crystal  symmetry  case  lab value  theory  result
RbKCuAs  Ama2  -  -  PBEsol  cell length a 5.934 angstrom; cell length b 7.569 angstrom; c 10.23 angstrom; ρ 3.803 g/cc; average nearest-neighbour interatomic distance 2.881 angstrom; mean interatomic distance between potassium and its 15 nearest neighbouring atoms 3.702 angstrom
RhPd  R-3m  -  -  r²SCAN  cell length a 2.725 angstrom; c 13.34 angstrom; ρ 12.16 g/cc; average nearest-neighbour interatomic distance 2.723 angstrom
ordered BaAl1.5Ga0.5O4  P3  -  -  HSE06  cell length a 5.237 angstrom; c 8.945 angstrom; ρ 4.324 g/cc; average nearest-neighbour interatomic distance 1.912 angstrom
NaCuMnSe2  Cm  -0.8% isotropic strain within the (001) plane  -  r²SCAN  cell length a 7.028 angstrom; cell length b 4.060 angstrom; c 7.193 angstrom; ρ 4.846 g/cc; average nearest-neighbour interatomic distance 2.572 angstrom; minimum first-shell distance around Cu 2.469 angstrom
hexagonal diamond elemental silicon  P63/mmc  -  a = 3.8, c = 6.28 Å (Si(IV), hexagonal hP4, 293 K, metastable phase)  r²SCAN  cell length a 3.835 angstrom; c 6.337 angstrom
GaAl3N4  Pmn21  -  -  r²SCAN  cell length a 6.248 angstrom; cell length b 5.410 angstrom; c 5.039 angstrom; ρ 4.030 g/cc; average nearest-neighbour interatomic distance 1.894 angstrom; mean interatomic distance between aluminum and its 4 nearest neighbouring atoms 1.890 angstrom
VNbCN  C2/m  at 9 GPa  -  r²SCAN  cell length a 10.06 angstrom; cell length b 3.021 angstrom; c 5.233 angstrom; ρ 7.206 g/cc; average nearest-neighbour interatomic distance 2.057 angstrom; minimum first-shell distance around Nb 2.086 angstrom
alpha-quartz GeO2  P3121  -  a = 4.987, c = 5.652 Å (diffraction)  revPBE+D3  cell length a 4.974 angstrom; c 5.727 angstrom
U3Fe2Si7  P2/m  point defect Zr(U) (next to 2 Fe and 12 Si), substituted fraction x = 1/6  -  PBEsol  cell length a 3.937 angstrom; cell length b 3.958 angstrom; c 12.11 angstrom; mean dopant–neighbour distance over the 14 closest atoms 2.870 angstrom; ΔV/V (per-atom volumes) -1.031 %
K2Mn(SO4)2·2H2O  P-1  -  -  r2SCAN+rVV10  cell length a 6.473 angstrom; cell length b 7.194 angstrom; c 10.622 angstrom; α 72.60 °; interaxial angle β 74.23 °; unit-cell parameter γ 70.49 °
Zr7C3N4  Cm  -  -  r²SCAN  cell length a 5.686 angstrom; cell length b 3.285 angstrom; c 18.84 angstrom
Zn3Se2Te  C222  -  -  r²SCAN  cell length a 5.823 angstrom; cell length b 17.45 angstrom; c 5.812 angstrom; ρ 5.419 g/cc; average nearest-neighbour interatomic distance 2.494 angstrom
C18H10S4  P-1  under 6 GPa  -  r2SCAN+D3(BJ)  cell length a 6.423 angstrom; cell length b 6.850 angstrom; c 7.753 angstrom; ρ 1.946 g/cc; average nearest-neighbour interatomic distance 1.234 angstrom; minimum first-shell distance around S 1.639 angstrom
WMo2S2Se2Te2  P3m1  -  -  r2SCAN+rVV10  cell length a 3.325 angstrom; c 41.13 angstrom; ρ 7.195 g/cc; average nearest-neighbour interatomic distance 2.545 angstrom
Nb2MoSe2Te4  P3m1  S substituting for Se (site 1 of 2), 1 in 8  -  r2SCAN+rVV10  cell length a 3.532 angstrom; c 21.31 angstrom; mean dopant–neighbour distance over the 3 closest atoms 2.467 angstrom; ΔV/V (per-atom volumes) -0.487 %
FeMnO3  P21/m  under 4 GPa  FeMnO3 (bixbyite, Ia-3) at ambient pressure: density 5.032 g/cm³ (X-ray)  r²SCAN  cell length a 5.211 angstrom; cell length b 2.883 angstrom; c 6.752 angstrom; ρ 5.292 g/cc; average nearest-neighbour interatomic distance 1.913 angstrom; minimum first-shell distance around O 1.871 angstrom
Ti3Ni4Ge2Si2  Immm  +1% isotropic strain within the (001) plane  -  r²SCAN  cell length a 3.767 angstrom; cell length b 6.397 angstrom; c 12.22 angstrom; ρ 6.537 g/cc; average nearest-neighbour interatomic distance 2.402 angstrom; minimum first-shell distance around Si 2.306 angstrom
PbZnTe2  I-42d  -  -  r²SCAN  cell length a 6.965 angstrom; c 12.08 angstrom; ρ 5.980 g/cc; average nearest-neighbour interatomic distance 2.783 angstrom
In3PAs2  I-4m2  -  -  r²SCAN  cell length a 4.274 angstrom; c 18.10 angstrom; ρ 5.277 g/cc; average nearest-neighbour interatomic distance 2.607 angstrom
Ir7Ni3  C2/m  -  -  PBEsol  cell length a 13.51 angstrom; cell length b 3.750 angstrom; c 5.294 angstrom; ρ 19.25 g/cc; average nearest-neighbour interatomic distance 2.605 angstrom; β (conventional cell) 102.0 °
BaAl2SiSe6  P1  -1.2% isotropic strain within the (010) plane  -  HSE06  cell length a 6.393 angstrom; cell length b 6.606 angstrom; c 6.656 angstrom; ρ 4.343 g/cc; average nearest-neighbour interatomic distance 2.423 angstrom; minimum first-shell distance around Ba 3.452 angstrom
NbW4Mo5  P4/mmm  +2% strain applied along the [001] axis  -  r²SCAN  cell length a 3.158 angstrom; c 16.20 angstrom; ρ 13.45 g/cc; average nearest-neighbour interatomic distance 2.749 angstrom; minimum first-shell distance around W 2.738 angstrom; longest center-to-vertex distance in the W coordination polyhedron 2.760 angstrom
Cu2InAlSe4  I-4  -0.75% biaxial strain in the (001) plane  -  HSE06  cell length a 5.691 angstrom; c 11.48 angstrom; ρ 5.223 g/cc; average nearest-neighbour interatomic distance 2.440 angstrom; minimum first-shell distance around In 2.595 angstrom; longest center-to-vertex distance in the In coordination polyhedron 2.595 angstrom
ordered In0.8Al0.1Ga0.1As  Cm  +1% strain applied along the [010] axis  -  r²SCAN  cell length a 7.344 angstrom; cell length b 21.50 angstrom; c 7.344 angstrom; ρ 5.352 g/cc; average nearest-neighbour interatomic distance 2.570 angstrom; minimum first-shell distance around As 2.465 angstrom
NbAu2  P6/mmm  point defect Sc(Nb), substituted fraction x = 1/9  -  r²SCAN  cell length a 4.667 angstrom; c 2.756 angstrom; mean dopant–neighbour distance over the 14 closest atoms 3.011 angstrom; ΔV/V (per-atom volumes) 0.679 %